We ran r2SCAN meta-GGA on CaIr2P in I4_1/amd and found that its λ_dip (reflectance) is 390 nm and its dip reflectivity R_dip is 47 %. When Ti3Au2 in I4/mmm is calculated with DFT (PBEsol), the lowest Γ-point phonon frequency excluding acoustic modes (imaginary reported as negative) is 95.90 cm-1. We ran AM05 on BaSrMgS2Br2 in Cmcm (remark: doubtful: it includes the strain energy of another functional's geometry) and found that its ΔE_f is -2.05 eV atom⁻¹. We ran r2SCAN+D3(BJ) on F substituting for S (site 1 of 3) in TaMoS3Se in Cm (1 in 18) and found that its cell length a is 12.42 angstrom, its b-axis lattice constant is 3.271 angstrom, its cell parameter along the c axis is 5.673 angstrom, its average nearest-neighbor distance at the 3-coordinate dopant site is 2.225 angstrom and its relative change in volume per atom is -0.697 %. We ran HSE06 hybrid DFT on Sr2SnSeS3 in Ama2 and found that its calculated minimum direct band gap is 3.36 eV, its bandgap calculated with spin–orbit coupling (SOC) is 3.18 eV and its calculated smallest direct gap including spin–orbit coupling (SOC) is 3.28 eV. We ran r2SCAN+rVV10 on Sr2UP3 in C2/m and found that its calculated band gap is 1.03 eV. We ran r2SCAN shifted to the HSE06 gap on Na3Tm2ScSe6 in C2/m (remark: 4f levels left out) and found that its calculated onset energy in excess of the band gap E_g is 0.77 eV, its direct absorption onset at α = 10 μm⁻¹ is 3.40 eV, its absorption coefficient at 589 nm from direct transitions is 0.00 per μm and its theoretical maximum power conversion efficiency of a 0.5 μm thick solar cell from direct absorption is 1.8 %. We ran r2SCAN+rVV10 with HSE06 band edges on a selenium antisite on the cadmium site in ordered CdSe0.75S0.25 in Pmn2_1 (2a site at (0, 0.83, 0.48)) (remark: further charges may be stable) and found that its (+2/+1) thermodynamic transition level above the valence band edge is 0.20 eV, its (+2/+1) thermodynamic transition level below the conduction band edge is 1.52 eV, its (+1/0) thermodynamic transition level above the valence band edge is 0.54 eV, its (+1/0) thermodynamic transition level below the conduction band edge is 1.19 eV, its (0/-2) thermodynamic transition level above the valence band edge is 1.59 eV and its (0/-2) thermodynamic transition level below the conduction band edge is 0.13 eV. We ran r2SCAN meta-GGA on CaMg2S3 in P-3m1 (for T = 600 K) and found that its percentage ratio of third-order to harmonic forces under classical thermal sampling is 26, its percentage contribution of four-phonon processes to the scattering of heat-carrying phonons is 25 and its coherences' conductivity κ_C as a percentage of total lattice thermal conductivity is 13. When MgGa2TeSe3 in P1 is calculated with DFT (PBEsol), the static dielectric constant κ is 10.5. When F-43m CdS(110) on P-4m2 AlGaAs2(100) [zincblende (110)], fit 3 is calculated with HSE06 hybrid DFT (remark: this method missed its lab check), the E_v(CdS) - E_v(AlGaAs2) is -1.28 eV and the E_c(CdS) - E_c(AlGaAs2) is -0.93 eV. When beta-K2CO3 is calculated with r2SCAN meta-GGA, the distance to the convex hull is 0.0 meV/atom, the cohesive energy of the solid is 4.88 eV atom⁻¹ and the density is 2.47 g/cm³. Measurements on K2CO3 (monoclinic, P21/c) find a density of 2.428 g/cm³. We ran r2SCAN meta-GGA on zircon-type GdVO4 and found that its band gap pressure coefficient is 7.6 meV/GPa, its calculated change in band gap per unit volumetric strain is -1.00 eV, its calculated hydrostatic deformation potential of the lowest direct gap (dE/d ln V) is -1.00 eV, its slope of ln(magnetic moment) vs. ln(volume) is 0.01 and its modulus of hydrostatic compression is 132 GPa. As measured, GdVO4 (I41/amd) has a bulk modulus of 114.6 GPa (powder, ultrasonic measurements). We ran DFT-LDA on ThAs in Fm-3m and found that its B_0 is 114 GPa. Measurements on it find a bulk modulus of 118 GPa (high-pressure X-ray diffraction). When Re2CoSn3 in Cmmm (at the lattice parameters of Mn2CoSn3) is calculated with HSE06 hybrid DFT, the spin polarization P close to the Fermi level is 8.77 % and the largest local spin magnetic moment μ_spin is 2.170 Bohr magnetons. We ran r2SCAN meta-GGA on KAlAs2O7 in P-1 and found that its B_0 is 58 GPa.